[r2SCAN meta-GGA] Ir₃MoTi₂Hf₂ (I4̄m2), (001) biaxial strain, ε = -0.5%: cell volume per atom = 16.1 Å³/atom
[MACE-MPA-0 (machine-learned potential)] AuIn2 (C2/c): cell volume per atom = 23.1 Å³/atom; vs observed: AuIn2 (Fm-3m): volume 22.91 Å³/atom (diffraction)
[DFT (PBEsol)] In4N3As (Pmm2): cell volume per atom = 18.0 Å³/atom
[r2SCAN meta-GGA] PaCe₂Na₃S₆ (C2/m): cell volume per atom = 24.5 Å³/atom
[HSE06 hybrid DFT] SrPdMnGe2 (F222) (remark: doubtful): cell volume per atom = 20.3 Å³/atom
[HSE06 hybrid DFT] Mg4SnGeO8 (Cm): cell volume per atom = 10.0 Å³/atom
[r2SCAN+rVV10] PaAc₂KSe₆ (R3): cell volume per atom = 34.3 Å³/atom
[r2SCAN meta-GGA] CdK₆F₈ (Fm3̄m): cell volume per atom = 19.6 Å³/atom
[PET-MAD-S 1.6 (machine-learned potential)] AgCs₂F₅ (P4/mmm): cell volume per atom = 22.1 Å³/atom
[PET-OMat-S (machine-learned potential)] ordered W₀.₄Mo₀.₆ (Fmmm): cell volume per atom = 15.9 Å³/atom
[r2SCAN+U] Mo₁₀MgAg₆O₃₃ (P1): cell volume per atom = 13.7 Å³/atom
[r2SCAN+rVV10] EuSHBr (P6₃mc): cell volume per atom = 25.8 Å³/atom